MS1 gives tetragonal BiCu2LiS4 (I-42m) ((001)-plane biaxial strain: -1.5%) a computed bandgap of 0.00 eV.

r2SCAN50 predicts that orthorhombic TiAgNaRb2Se4 (C222) (at a pressure of 4 GPa) has a computed bandgap of 4.42 eV.

r2SCAN gives rock-salt ScS (Fm-3m) a zero-point volume expansion of 0.68 % of volume, a mean atomic volume V_at (T = 300 K) of 17.92 Å³/atom, a theoretical density at a temperature of 300 K of 3.57 g/cm³, a static bulk modulus of 106 GPa, a modulus of hydrostatic compression at a temperature of 0 K of 103 GPa and a modulus of hydrostatic compression at a temperature of 300 K of 101 GPa. In experiments on it, the volume is 17.23 Å³/atom (diffraction) and the density is 3.66 g/cm³ (NaCl type, 298 K).

HSE06+D3(BJ) gives monoclinic C10H6Tl2F4N4 (C2/m) (at a pressure of 1 GPa) an average volume per atom of 11.8 Å³/atom.